Calculated properties

| crystal | symmetry | case | theory | remark | result | lab value |
|---|---|---|---|---|---|---|
| tin carbide (SnC) | #136 | - | MGGAC | - | calculated minimum direct energy gap 1.569 eV | - |
| RbLiPdF6 | #149 | - | DFT-HSE06 | - | calculated minimum direct energy gap 4.605 eV | - |
| Cs2AgScBr6 | Fm-3m | - | HSEsol | - | calculated minimum direct energy gap 4.250 eV | - |
| CaCuAs | #194 | - | SCAN | doubtful: the gap is so narrow that the bands may be crossed or inverted | calculated minimum direct energy gap 0.635 eV | - |
| Cs3F2Br | #164 | - | MGGAC | - | calculated minimum direct energy gap 5.587 eV | - |
| Cs2AgTaSe4 | Fddd | +2% uniaxial strain along [010] | DFT-HSE06 | - | calculated minimum direct energy gap 3.083 eV | - |
| ScGa2AlN4 | #10 | in the ScIn2AlN4 lattice | DFT-HSE06 | - | calculated minimum direct energy gap 2.015 eV | - |
| Li2GaO2F | #164 | - | DSH | - | calculated minimum direct energy gap 8.453 eV | - |
| bismuth niobate (BiNbO4) | #36 | +2% equibiaxial strain in (001) | AM05 | - | calculated minimum direct energy gap 2.605 eV | BiNbO4 (P-1): optical gap = 3.36 eV (at an unstated temperature, by diffuse reflectance, on a polycrystal) |
| Zn3HgS2Se2 | #160 | - | MN15 | - | calculated minimum direct energy gap 3.100 eV | - |
| Cd2SeTe | I-42d | - | DFT-PBEsol | - | calculated minimum direct energy gap 0.505 eV | - |
| Sc6YInAl4N12 | Cm | - | GW (G0W0 from r²SCAN) | - | calculated minimum direct energy gap 3.599 eV | - |
| titanium diselenide (TiSe2) | #166 | +2.4% biaxial strain in (0001), no Poisson relaxation | HSE06+D3(BJ) | doubtful | calculated minimum direct energy gap 0.779 eV | TiSe2 (P-3c1): band gap = 0.15 eV (film, 1 layer, 10 K, ARPES) |
| SrCa3Sn2O8 | #6 | - | r²SCAN0 | - | calculated minimum direct energy gap 5.699 eV | - |
| Sc2InAl2N5 | R-3m | - | DFT-PBEsol | - | calculated minimum direct energy gap 1.640 eV | - |
| Ru4Si3Ge | R3 | - | r²SCANh | - | calculated minimum direct energy gap 0.730 eV | - |
| Ba3Y4O9 | #146 | - | DD-r²SCANH+SOC | - | calculated minimum direct energy gap 5.953 eV | band gap = 5.59 eV (powder, diffuse reflectance) |
| B1 beryllium oxide | - | - | HLE17 | - | calculated minimum direct energy gap 9.219 eV | BeO (bromellite, P63mc): band gap = 10.2 eV |
| xenon difluoride (XeF2) | #139 | - | DFT-r2SCAN | - | calculated minimum direct energy gap 3.648 eV | - |
| Rb2MgH4 | I4/mmm | - | DFT (LDA) | - | calculated minimum direct energy gap 3.322 eV | - |
| K3TaSe4 | #121 | - | DFT-HSE06 | - | calculated minimum direct energy gap 3.364 eV | - |
| MgAcGeBr | #166 | - | DD-PBE0 | - | calculated minimum direct energy gap 1.629 eV | - |
| calcium carbide (CaC2) | #136 | - | mTASK | - | calculated minimum direct energy gap 3.909 eV | - |
| Ag2Al2S3Te | C2 | +1.6% uniaxial strain along [001], other dimensions held | DFT-HSE06 | - | calculated minimum direct energy gap 2.638 eV; elastic strain energy 1.343 meV atom⁻¹; applied uniaxial stress (σ > 0 for tension) 1.207 GPa | - |